Simulation summary

## VN<sub>2</sub>S<sub>6</sub> in R3, No. 146, +0.75% (0001) biaxial strain
r2SCAN+D3(BJ) results
lattice parameter a: 5.560 Å
c: 17.59 Å
ρ: 2.871 g/cm³
average distance from each atom to its closest neighbor: 1.768 Å
shortest V–X distance (X in the first shell): 2.312 Å
longest V bond length in the first coordination shell: 2.319 Å

## ScF<sub>3</sub> in Pm-3m, No. 221
HSEsol results
lattice parameter a: 4.003 Å
expt.: a = 4.013 Å (300 K, diffraction)